{"compound": "Cu2Si3P5", "space_group": "Imm2", "method": "PBEsol, quasi-harmonic to first order, at constant pressure, with the electrons' part, if any", "PBEsol specific heat at constant pressure at 300 K [J/(mol K)]": 210}
{"compound": "triclinic Al2NaKSi6O16", "space_group": "P1, #1", "method": "a learned potential, harmonic, at constant volume, on a structure that the potential relaxed and DFT didn't", "harmonic heat capacity at 298 K by a learned potential [J/(mol K)]": 406}
{"compound": "LiAu2Al", "space_group": "Fm-3m", "method": "LDA", "softest optical mode frequency at q = 0 (negative if unstable) [cm-1]": 85.98, "average linear thermal expansion coefficient at 300 K [10⁻⁶/K]": 16.88, "thermodynamic Grüneisen parameter γ_th at 300 K": 2.424, "C_P(T = 300 K) [J/(mol K)]": 94.48, "standard entropy at 298.15 K [J/(mol K)]": 143.52}
{"compound": "CaNi2Si2", "space_group": "I4/mmm", "method": "PET-OMAD-S (machine-learned potential)", "softest optical mode frequency at q = 0 (negative if unstable) [cm-1]": 135.7, "average linear thermal expansion coefficient at 300 K [10⁻⁶/K]": 13.27, "thermodynamic Grüneisen parameter γ_th at 300 K": 1.729, "C_P(T = 300 K) [J/(mol K)]": 113.45, "standard entropy at 298.15 K [J/(mol K)]": 131.80}
{"compound": "trigonal Zr2NCl2", "space_group": "P-3m1, #164", "method": "a learned potential, harmonic, at constant volume, on a structure that the potential relaxed and DFT didn't", "harmonic heat capacity at 298 K by a learned potential [J/(mol K)]": 106.5}
{"compound": "rhombohedral SmBN2", "space_group": "R-3m, #166", "method": "PBEsol, quasi-harmonic to first order, at constant pressure, with the electrons' part, if any", "PBEsol specific heat at constant pressure at 300 K [J/(mol K)]": 70.0}
{"compound": "cubic InAl3P4", "space_group": "P-43m, #215", "method": "PET-OMAD-S (machine-learned potential)", "average linear thermal expansion coefficient at 300 K [10⁻⁶/K]": 3.310, "thermodynamic Grüneisen parameter γ_th at 300 K": 0.476, "C_P(T = 300 K) [J/(mol K)]": 170.16, "standard entropy at 298.15 K [J/(mol K)]": 195.20}
{"compound": "CsRb3Cl4", "space_group": "Pm-3m", "method": "PBEsol", "average linear thermal expansion coefficient at 300 K [10⁻⁶/K]": 37.64, "thermodynamic Grüneisen parameter γ_th at 300 K": 1.638, "C_P(T = 300 K) [J/(mol K)]": 207.20, "standard entropy at 298.15 K [J/(mol K)]": 394.96}
{"compound": "tetragonal Ru2MgP2", "space_group": "I4/mmm, #139", "system": "element: Mg", "method": "PBEsol, harmonic", "PBEsol first phonon gap edge ratio (upper/lower, 1 if gapless)": 1.26, "zero-point vibrational energy calculated with PBEsol [meV atom⁻¹]": 46.7, "harmonic lattice entropy at 298 K from PBEsol phonons [J/(mol K)]": 123.5, "constant-volume heat capacity at 298 K (PBEsol, harmonic approximation) [J/(mol K)]": 109.0, "average Mg vibrational frequency (PBEsol) [cm-1]": 169, "PBEsol rms displacement of Mg along one axis at 298 K [Å]": 0.109}
{"compound": "trigonal Al2PSb", "space_group": "P3m1, #156", "method": "PET-OMAD-S (machine-learned potential)", "softest optical mode frequency at q = 0 (negative if unstable) [cm-1]": 66.24, "average linear thermal expansion coefficient at 300 K [10⁻⁶/K]": 4.043, "in-plane (⊥ c) coefficient of linear thermal expansion at 300 K [10⁻⁶/K]": 9.123, "c-axis coefficient of thermal expansion (CTE) at 300 K [10⁻⁶/K]": -6.118, "thermodynamic Grüneisen parameter γ_th at 300 K": 0.509, "C_P(T = 300 K) [J/(mol K)]": 88.00}
{"compound": "chalcopyrite lithium gallium telluride (LiGaTe2)", "space_group": "I-42d, #122", "method": "PBEsol", "softest optical mode frequency at q = 0 (negative if unstable) [cm-1]": 41.82, "average linear thermal expansion coefficient at 300 K [10⁻⁶/K]": 9.335, "thermodynamic Grüneisen parameter γ_th at 300 K": 0.628, "C_P(T = 300 K) [J/(mol K)]": 93.48, "standard entropy at 298.15 K [J/(mol K)]": 154.04, "experiment": "linear thermal expansion coefficient 9.8 10⁻⁶/K (chalcopyrite, 303 to 563 K, variable-temperature powder XRD)"}
{"compound": "orthorhombic MgLaCsTe3", "space_group": "Cmcm, #63", "system": "element: Cs", "method": "a learned potential, harmonic, at constant volume, on a structure that the potential relaxed and DFT didn't", "harmonic heat capacity at 298 K by a learned potential [J/(mol K)]": 145.2}
{"compound": "ω-zirconium (Zr)", "space_group": "P6/mmm, #191", "method": "PBEsol, quasi-harmonic to first order, at constant pressure", "PBEsol specific heat at constant pressure at 300 K [J/(mol K)]": 25.0, "experiment": "Zr (hexagonal, P63/mmc): heat capacity 25.2 J/(mol K) (298 K)"}
{"compound": "AlB2-type titanium diboride (TiB2)", "space_group": "P6/mmm, #191", "method": "r2SCAN, quasi-harmonic to first order, at constant pressure", "constant-pressure heat capacity C_p at 300 K computed with the r2SCAN functional [J/(mol K)]": 44.4, "experiment": "heat capacity 10.58 cal/(mol K) (298 K)"}
{"compound": "Yb2InGe2", "space_group": "P4/mbm", "method": "PBEsol, quasi-harmonic to first order, at constant pressure, with the electrons' part, if any", "PBEsol specific heat at constant pressure at 300 K [J/(mol K)]": 128.5}
{"compound": "Li2CrO2F", "space_group": "P-3m1", "method": "harmonic phonons (r2SCAN+U, with PBEsol+U's Born charges)", "imaginary soft-mode frequency from r2SCAN with a Hubbard U correction (most negative value, 0 if none) [cm-1]": 0, "maximum phonon frequency (r2SCAN+U) [cm-1]": 699, "average phonon frequency (r2SCAN+U) [cm-1]": 376, "high-to-low edge ratio of the lowest vibrational band gap in r2SCAN with a Hubbard U correction (1 if no gap exists)": 1, "vibrational zero-point energy at the r2SCAN+U level [meV atom⁻¹]": 69.9, "phonon entropy at 298 K calculated with r²SCAN+U [J/(mol K)]": 92.4}